{"formula": "Bi2Sn2Te5", "sg": "P-3m1, No. 164", "xc": "r²SCAN and r²SCAN+rVV10", "static k value": 202}
{"formula": "LaTeF", "sg": "P6_3/mmc, No. 194", "xc": "PBEsol", "remark": "doubtful", "static k value": 20}
{"formula": "Na2ZnSi3O8", "sg": "P2_1, No. 4", "xc": "r2SCAN", "static k value": 7}
{"formula": "YZn3N3", "sg": "P6_3/mmc, No. 194", "xc": "r2SCAN", "static k value": 21}
{"formula": "CaInMoF6", "sg": "P-31c, No. 163", "xc": "r²SCAN+U and HSE06", "static k value": 10}
{"formula": "CdZnTe2", "sg": "Cm", "xc": "r²SCAN and r²SCAN+rVV10", "static k value": 10}
{"formula": "CaCuGe2O6", "sg": "P21/c", "xc": "r²SCAN and HSE06", "static k value": 11}
{"formula": "MgZn4Te5", "sg": "I-4, No. 82", "xc": "r2SCAN", "static k value": 10}
{"formula": "geikielite (MgTiO3)", "sg": "R-3, No. 148", "case": "-3.6% uniaxial deformation along [1-100], cell otherwise fixed", "observed": "unstrained MgTiO3 (R-3): static permittivity = 16 (ceramic, at 1 MHz)", "xc": "PBEsol", "static k value": 17}
{"formula": "SrBi6O4(PO4)4", "sg": "P-1, No. 2", "xc": "r2SCAN", "static k value": 34}
{"formula": "Ga6PAs5", "sg": "C2, No. 5", "xc": "PBEsol", "remark": "doubtful", "static k value": 15}
{"formula": "TlV5S8", "sg": "Cm, No. 8", "xc": "r²SCAN and HSE06", "static k value": 19}
{"formula": "Ba2SnGeO6", "sg": "P2_1, No. 4", "xc": "PBEsol", "static k value": 12}
{"formula": "Tl2In2Br5Cl", "sg": "P1", "xc": "r2SCAN", "static k value": 15}
{"formula": "bertrandite Be4Si2O7(OH)2", "xc": "r2SCAN", "static k value": 5}
{"formula": "β-GaS", "sg": "P6_3/mmc, No. 194", "observed": "static permittivity = 8.63 (average over crystal directions)", "xc": "r²SCAN and r²SCAN+rVV10", "static k value": 8}
{"formula": "LaAl(BO3)2", "sg": "R-3, No. 148", "xc": "r2SCAN", "static k value": 15}
{"formula": "CdZn2S3", "sg": "Cc, No. 9", "case": "2 GPa", "xc": "r2SCAN", "static k value": 9}
{"formula": "Cd2Ge2AsP3", "sg": "C2", "xc": "r2SCAN", "static k value": 14}
{"formula": "NaHS", "sg": "I4/m", "xc": "r2SCAN", "static k value": 9}
{"formula": "Na2Ca3Al2F14", "sg": "I2_13, No. 199", "xc": "r2SCAN", "static k value": 7}
{"formula": "Mn6Sb2S9", "sg": "P-31m, No. 162", "xc": "r²SCAN+rVV10, with HSE06's ε∞", "static k value": 43}
{"formula": "KAlS2", "sg": "I-42d", "xc": "r2SCAN", "static k value": 8}
{"formula": "KRb2P", "sg": "Fm-3m, No. 225", "xc": "PBEsol", "remark": "doubtful", "static k value": 27}
{"formula": "Ba2HgS5", "sg": "Pnma, No. 62", "xc": "r²SCAN and r²SCAN+rVV10", "static k value": 9}
{"formula": "BaNi(SeO4)2", "sg": "R-3, No. 148", "xc": "r²SCAN+U and HSE06", "static k value": 8}
{"formula": "Cr4Ti5GeO18", "sg": "P-1, No. 2", "xc": "r²SCAN+U, with HSE06's ε∞", "static k value": 25}
{"formula": "CsLi2RhCl6", "sg": "R-3, No. 148", "xc": "PBEsol", "static k value": 6}
{"formula": "Ba3Zn7O10", "sg": "Cmc2_1, No. 36", "xc": "r2SCAN", "static k value": 14}
{"formula": "Ca2NH", "sg": "Fd-3m", "xc": "r2SCAN", "static k value": 16}
{"formula": "BaSm2ZnO5", "sg": "Pnma, No. 62", "observed": "static permittivity = 19.5 (ceramic, microwave frequency)", "xc": "revPBE+D3", "static k value": 24}
{"formula": "tilasite (CaMg(AsO4)F)", "xc": "r2SCAN", "static k value": 10}